Calculated properties

- AgPd4O5 (P42/m): r²SCAN cell volume per atom 12.9 Å^3/atom
- tetragonal LiAgBeSiS4 (I-4, No. 82): PBE0 cell volume per atom 18.5 Å^3/atom
- tetragonal YNi2Ga2 (I4/mmm, No. 139): r²SCAN cell volume per atom 16.1 Å^3/atom
- tetragonal ErNi4As2 (P42/mnm, No. 136): r²SCAN cell volume per atom 13.7 Å^3/atom [experiment: volume 13.98 Å³/atom (diffraction)]
- hexagonal Cs5PtAs2 (P63/mmc, No. 194): r2SCAN+rVV10 cell volume per atom 40.5 Å^3/atom
- monoclinic Ti2W (P21/m, No. 11): r²SCAN cell volume per atom 16.5 Å^3/atom
- rhombohedral SnP2Se3S3 (R3, No. 146): r2SCAN+rVV10 cell volume per atom 24.5 Å^3/atom
- K2InVBr6 (P-1): r2SCAN+U+rVV10 cell volume per atom 32.1 Å^3/atom
- monoclinic C12H9EuN2O8 (Cc, No. 9): r2SCAN+rVV10 cell volume per atom 10.3 Å^3/atom
- monoclinic SbBr3Cl4 (C2/m, No. 12): optB86b-vdW cell volume per atom 30.5 Å^3/atom
- monoclinic HgZrI4 (C2/c, No. 15): r2SCAN+rVV10 cell volume per atom 43.0 Å^3/atom
- YSc2Hf6Al3 (P4/mmm): r²SCAN cell volume per atom 21.0 Å^3/atom